Crystal  Symmetry  Case  Method  Remark  Result  lab value
Janus PtSSe  P3m1  sheet, 2 layers  PBE+D3(BJ)  -  energy of cleavage 0.72 J/m^2  -
MoTiN  No. 156  -  PET-OMat-S (machine-learned potential)  without LO-TO splitting  highest phonon wavenumber at q = 0 (without LO–TO splitting) 577 cm-1  -
CdNa₂Cl₄  No. 55  -  r2SCAN+rVV10  -  cell volume per atom 23.0 A^3/atom  -
trigonal lithium hexafluorozirconate  -  -  r2SCAN, of the electrons alone  -  real part of the refractive index 1.506; optical birefringence 0.009  -
BiSbTe₃  No. 160  -  DFT (r2SCAN)  -  electronic contribution to the dielectric constant 29.68  -
InLuTe₂  No. 166  -  hybrid DFT (HSE06)  -  calculated minimum direct band gap 1.43 eV  -
InNO₂Cl₂  No. 63  -  rev-vdW-DF2  -  density 3.02 g/cm^3  -
cristobalite-type boron arsenate  -  at 6 GPa  MS2  doubtful  reciprocal of the direction-averaged inverse hole effective mass 2.942 m₀  -
europium thiosilicate  No. 4  -  DFT (r2SCAN)  -  calculated E_gap 0.37 eV  -
TlCa  No. 166  -  optB88-vdW  -  cell volume per atom 29.3 A^3/atom  TlCa (Pm-3m): volume = 28.47 Å³/atom (diffraction)
GaAuO₂  No. 194  -  rev-vdW-DF2  -  cell volume per atom 12.4 A^3/atom  -
rock-salt calcium sulfide  No. 225  +0.8% biaxial strain parallel to (001)  MACE-MPA-0 (machine-learned potential)  -  strain energy Es 1.242 meV per atom; average in-plane stress (tensile positive) 1.039 GPa  -
Ir2MnSb  I4/mmm  -  DFT (r2SCAN)  -  density 15.02 g/cm^3; signed distance to the hull of all other phases (positive above) 200 meV per atom; cohesive energy (E_coh) 5.21 eV per atom; density of states at the Fermi level 0.31 per eV per atom  -
ZrInCl₄F  No. 12  gap: G0W0, wavelength: 230, thickness: 500  an independent-particle absorption spectrum (r2SCAN, shifted to G0W0's gap)  -  calculated blueshift of the optical absorption onset from the electronic band gap 0.46 eV; real refractive index (230 nm) 2.52; Δn(230 nm) 1.238  -
Ir₂LaB₂  No. 139  -  DFT (r2SCAN)  -  density 11.58 g/cm^3; signed distance to the hull of all other phases (positive above) 85 meV per atom; cohesive energy (E_coh) 6.88 eV per atom; density of states at the Fermi level 0.29 per eV per atom  -
lithium hydrosulfide  No. 160  -  hybrid DFT (HSE06)  -  calculated minimum direct band gap 5.01 eV  -